PbSnSSe (Pmm2)
functional: PET-OMAD-S (machine-learned potential)
lowest zone-centre optic mode frequency (negative when imaginary): 35.64 cm^-1
coefficient of linear expansion at 300 K averaged over the three principal axes: 15.69 ×10⁻⁶ K⁻¹
mode-averaged Grüneisen parameter at T = 300 K: 1.280
Cp at 300 K: 99.12 J/(mol K)
absolute entropy at 298.15 K: 186.96 J/(mol K)

Ti6Al2O (Fm-3m)
functional: DFT-r2SCAN
lowest zone-centre optic mode frequency (negative when imaginary): 173.6 cm^-1
coefficient of linear expansion at 300 K averaged over the three principal axes: 7.435 ×10⁻⁶ K⁻¹
mode-averaged Grüneisen parameter at T = 300 K: 1.335
Cp at 300 K: 195.75 J/(mol K)
absolute entropy at 298.15 K: 200.07 J/(mol K)

Sc2AlN3 (Pmmm)
functional: PET-OMAD-S (machine-learned potential)
lowest zone-centre optic mode frequency (negative when imaginary): 114.8 cm^-1
coefficient of linear expansion at 300 K averaged over the three principal axes: 11.59 ×10⁻⁶ K⁻¹
mode-averaged Grüneisen parameter at T = 300 K: 2.472
Cp at 300 K: 114.66 J/(mol K)
absolute entropy at 298.15 K: 95.10 J/(mol K)

Ge3TiO8 (Pmmm)
functional: PET-OMAD-S (machine-learned potential)
lowest zone-centre optic mode frequency (negative when imaginary): 112.0 cm^-1
coefficient of linear expansion at 300 K averaged over the three principal axes: 6.306 ×10⁻⁶ K⁻¹
mode-averaged Grüneisen parameter at T = 300 K: 1.336
Cp at 300 K: 215.3 J/(mol K)
absolute entropy at 298.15 K: 181.8 J/(mol K)

PtSi (C2/m)
functional: DFT-PBEsol
lowest zone-centre optic mode frequency (negative when imaginary): 95.13 cm^-1
coefficient of linear expansion at 300 K averaged over the three principal axes: 6.098 ×10⁻⁶ K⁻¹
mode-averaged Grüneisen parameter at T = 300 K: 1.417
Cp at 300 K: 45.26 J/(mol K)
absolute entropy at 298.15 K: 60.14 J/(mol K)
experimental value: PtSi (Pnma): linear thermal expansion coefficient = 14 10⁻⁶/K (298 K)

La2PbSnO6 (R-3)
functional: DFT-PBEsol
lowest zone-centre optic mode frequency (negative when imaginary): 78.46 cm^-1
orientationally averaged electronic relative permittivity εr,∞: 5.204
coefficient of linear expansion at 300 K averaged over the three principal axes: 2.806 ×10⁻⁶ K⁻¹
mode-averaged Grüneisen parameter at T = 300 K: 0.329
Cp at 300 K: 213.4 J/(mol K)
absolute entropy at 298.15 K: 273.4 J/(mol K)

LaAgOS (P4/nmm)
functional: DFT-PBEsol
lowest zone-centre optic mode frequency (negative when imaginary): 41.40 cm^-1
coefficient of linear expansion at 300 K averaged over the three principal axes: 16.10 ×10⁻⁶ K⁻¹
mode-averaged Grüneisen parameter at T = 300 K: 1.880
Cp at 300 K: 93.08 J/(mol K)
absolute entropy at 298.15 K: 131.64 J/(mol K)

NiAl3 (Pmmm)
functional: DFT-PBEsol
lowest zone-centre optic mode frequency (negative when imaginary): 133.8 cm^-1
coefficient of linear expansion at 300 K averaged over the three principal axes: 19.85 ×10⁻⁶ K⁻¹
mode-averaged Grüneisen parameter at T = 300 K: 2.525
Cp at 300 K: 95.00 J/(mol K)
absolute entropy at 298.15 K: 111.84 J/(mol K)
experimental value: NiAl3 (orthorhombic, Pnma): standard entropy = 110.7 J/(mol K) (298 K)

ordered CuIn0.5Al0.5Se2 (I-4)
functional: DFT-PBEsol
lowest zone-centre optic mode frequency (negative when imaginary): 55.95 cm^-1
coefficient of linear expansion at 300 K averaged over the three principal axes: 6.852 ×10⁻⁶ K⁻¹
mode-averaged Grüneisen parameter at T = 300 K: 0.816
Cp at 300 K: 94.20 J/(mol K)
absolute entropy at 298.15 K: 145.64 J/(mol K)

GaAl2N2P (P21)
functional: DFT-PBEsol
lowest zone-centre optic mode frequency (negative when imaginary): 133.9 cm^-1
orientationally averaged electronic relative permittivity εr,∞: 7.154
coefficient of linear expansion at 300 K averaged over the three principal axes: 3.624 ×10⁻⁶ K⁻¹
mode-averaged Grüneisen parameter at T = 300 K: 0.705
Cp at 300 K: 109.74 J/(mol K)
absolute entropy at 298.15 K: 96.78 J/(mol K)

HfZn3 (Pm-3m)
functional: DFT-PBEsol
lowest zone-centre optic mode frequency (negative when imaginary): 112.2 cm^-1
coefficient of linear expansion at 300 K averaged over the three principal axes: 12.90 ×10⁻⁶ K⁻¹
mode-averaged Grüneisen parameter at T = 300 K: 1.744
Cp at 300 K: 99.76 J/(mol K)
absolute entropy at 298.15 K: 154.28 J/(mol K)

Ti2W (I4/mmm)
functional: DFT-PBEsol
lowest zone-centre optic mode frequency (negative when imaginary): 173.5 cm^-1
coefficient of linear expansion at 300 K averaged over the three principal axes: 6.388 ×10⁻⁶ K⁻¹
mode-averaged Grüneisen parameter at T = 300 K: 1.125
Cp at 300 K: 74.67 J/(mol K)
absolute entropy at 298.15 K: 106.02 J/(mol K)

CsMg4As3 (P4/mmm)
functional: DFT-PBEsol
lowest zone-centre optic mode frequency (negative when imaginary): 37.73 cm^-1
coefficient of linear expansion at 300 K averaged over the three principal axes: 21.24 ×10⁻⁶ K⁻¹
mode-averaged Grüneisen parameter at T = 300 K: 1.178
Cp at 300 K: 190.56 J/(mol K)
absolute entropy at 298.15 K: 281.36 J/(mol K)

Sr3STe2 (P-3m1)
functional: DFT-r2SCAN
lowest zone-centre optic mode frequency (negative when imaginary): 66.51 cm^-1
coefficient of linear expansion at 300 K averaged over the three principal axes: 14.78 ×10⁻⁶ K⁻¹
linear thermal expansivity normal to the c-axis at 300 K: 15.35 ×10⁻⁶ K⁻¹
linear expansion coefficient α∥c at 300 K: 13.63 ×10⁻⁶ K⁻¹
mode-averaged Grüneisen parameter at T = 300 K: 1.482
Cp at 300 K: 148.44 J/(mol K)

NiAl (Pmmn)
functional: DFT-PBEsol
lowest zone-centre optic mode frequency (negative when imaginary): 106.7 cm^-1
coefficient of linear expansion at 300 K averaged over the three principal axes: 12.62 ×10⁻⁶ K⁻¹
mode-averaged Grüneisen parameter at T = 300 K: 1.891
Cp at 300 K: 46.26 J/(mol K)
absolute entropy at 298.15 K: 52.50 J/(mol K)
experimental value: NiAl (B2 (CsCl type), Pm-3m): linear thermal expansion coefficient = 15.1 10⁻⁶/K; NiAl (Pm-3m): heat capacity = 45.9 J/(mol K) (300 K); NiAl (cubic, Pm-3m): standard entropy = 54.1 J/(mol K) (298 K)

Sc3GaN4 (Pmmm)
functional: DFT-r2SCAN
lowest zone-centre optic mode frequency (negative when imaginary): 86.78 cm^-1
coefficient of linear expansion at 300 K averaged over the three principal axes: 9.835 ×10⁻⁶ K⁻¹
mode-averaged Grüneisen parameter at T = 300 K: 2.192
Cp at 300 K: 156.08 J/(mol K)
absolute entropy at 298.15 K: 138.24 J/(mol K)

L12 PtCu3
functional: DFT-PBEsol
lowest zone-centre optic mode frequency (negative when imaginary): 143.8 cm^-1
coefficient of linear expansion at 300 K averaged over the three principal axes: 11.30 ×10⁻⁶ K⁻¹
mode-averaged Grüneisen parameter at T = 300 K: 2.095
Cp at 300 K: 97.60 J/(mol K)
absolute entropy at 298.15 K: 134.96 J/(mol K)

Ca2MgPAs (Cmc21)
functional: DFT-PBEsol
lowest zone-centre optic mode frequency (negative when imaginary): 95.35 cm^-1
orientationally averaged electronic relative permittivity εr,∞: 8.771
coefficient of linear expansion at 300 K averaged over the three principal axes: 12.75 ×10⁻⁶ K⁻¹
mode-averaged Grüneisen parameter at T = 300 K: 1.166
Cp at 300 K: 116.90 J/(mol K)
absolute entropy at 298.15 K: 151.70 J/(mol K)

MgSnO3 (R32)
functional: DFT-r2SCAN
lowest zone-centre optic mode frequency (negative when imaginary): 202.7 cm^-1
coefficient of linear expansion at 300 K averaged over the three principal axes: 6.839 ×10⁻⁶ K⁻¹
mode-averaged Grüneisen parameter at T = 300 K: 1.264
Cp at 300 K: 93.45 J/(mol K)
absolute entropy at 298.15 K: 79.55 J/(mol K)

Ca2AgSn (Fm-3m)
functional: DFT-r2SCAN
lowest zone-centre optic mode frequency (negative when imaginary): 52.44 cm^-1
coefficient of linear expansion at 300 K averaged over the three principal axes: 19.13 ×10⁻⁶ K⁻¹
mode-averaged Grüneisen parameter at T = 300 K: 1.640
Cp at 300 K: 100.52 J/(mol K)
absolute entropy at 298.15 K: 180.04 J/(mol K)

InAsO4 (I41/amd)
functional: PET-OMAD-S (machine-learned potential)
lowest zone-centre optic mode frequency (negative when imaginary): 66.54 cm^-1
coefficient of linear expansion at 300 K averaged over the three principal axes: 5.552 ×10⁻⁶ K⁻¹
mode-averaged Grüneisen parameter at T = 300 K: 0.847
Cp at 300 K: 113.34 J/(mol K)
absolute entropy at 298.15 K: 124.20 J/(mol K)
experimental value: InAsO4 (phase not stated): heat capacity = 119.32 J/(mol K) (298 K)

B2CS (I-42d)
functional: PET-OMAD-S (machine-learned potential)
lowest zone-centre optic mode frequency (negative when imaginary): 414.6 cm^-1
coefficient of linear expansion at 300 K averaged over the three principal axes: 2.961 ×10⁻⁶ K⁻¹
linear thermal expansivity normal to the c-axis at 300 K: 4.526 ×10⁻⁶ K⁻¹
linear expansion coefficient α∥c at 300 K: -0.170 ×10⁻⁶ K⁻¹
mode-averaged Grüneisen parameter at T = 300 K: 0.794
Cp at 300 K: 50.36 J/(mol K)

RbTlO2 (R-3m)
functional: DFT-PBEsol
lowest zone-centre optic mode frequency (negative when imaginary): 71.60 cm^-1
coefficient of linear expansion at 300 K averaged over the three principal axes: 15.35 ×10⁻⁶ K⁻¹
linear thermal expansivity normal to the c-axis at 300 K: 13.53 ×10⁻⁶ K⁻¹
linear expansion coefficient α∥c at 300 K: 18.98 ×10⁻⁶ K⁻¹
mode-averaged Grüneisen parameter at T = 300 K: 1.650
Cp at 300 K: 91.92 J/(mol K)

MgBe2S3 (Cc)
functional: PET-OMAD-S (machine-learned potential)
lowest zone-centre optic mode frequency (negative when imaginary): 113.9 cm^-1
coefficient of linear expansion at 300 K averaged over the three principal axes: 5.817 ×10⁻⁶ K⁻¹
mode-averaged Grüneisen parameter at T = 300 K: 0.689
Cp at 300 K: 118.32 J/(mol K)
absolute entropy at 298.15 K: 113.22 J/(mol K)